Computed values

Crystal  Symmetry  Case  Functional  Remark  Result  experiment
swedenborgite Be4NaSbO7  -  for T = 600 K  r2SCAN  -  phonon thermal conductivity along the a axis 7.0 W/(m K); phonon thermal conductivity along b 7.0 W/(m K); c-axis lattice thermal conductivity 6.2 W/(m K)  -
Zn3Ti3N(331) slab  Fd-3m  -  r2SCAN  -  surface energy γ 2.1 J/m2  -
Y3ScO6  R-3  -  r2SCAN  -  specific heat c at T = 300 K 0.493 kJ/(kg K)  -
H-LaBO3  P21/m  -  r2SCAN  -  volume 13 Å3/atom  volume 12.86 Å³/atom (diffraction)
Pt2NiFe  P4/mmm  -  PBEsol  -  spin-resolved plasma frequency (majority channel) 5.3 eV; majority-spin electronic density of states N_↑(EF) 0.19 per eV per atom; λ (majority spin) 0.13; majority-spin transport electron-phonon coupling constant 0.12; minority-spin plasma energy 3.0 eV; minority-spin DOS at EF 0.68 per eV per atom  -
Zn4La3Si2  P-62m  -  OFR2  -  calculated bandgap 0.0 eV  -
SbO5As  P2_12_12_1  -  r2SCAN  -  highest polar LO phonon frequency 959 cm⁻¹  -
orthorhombic VCaO3(100) slab  -  2 O termination above Ca  r2SCAN  -  work function Φ 4.1 eV  -
perovskite thulium orthochromite  -  -  r2SCAN  4f moments left out  maximum atomic magnetic moment μ_max 2.34 μB; magnetic polarization J 0.00 T; energy gain of the FM state over the most stable alternative spin configuration -28 meV per magnetic atom  ordered moment 2.58 μB (for Cr, 4.2 K)
SrPdSi  P213  -  HSE06 + spin-orbit coupling  -  carrier concentration n = p in the undoped material at 300 K 1.2e+21 cm^-3; carrier concentration n = p in the undoped material at 600 K 1.2e+21 cm^-3; carrier concentration n = p in the undoped material at 900 K 1.2e+21 cm^-3  -
IrCo14Fe  Amm2  -  r2SCAN  -  magnetic polarization J 1.88 T; P(EF) -58 %  -
YCa2Sr  P4/mmm  -  r2SCAN  -  total magnetic moment per atom 0.2 μB per atom  -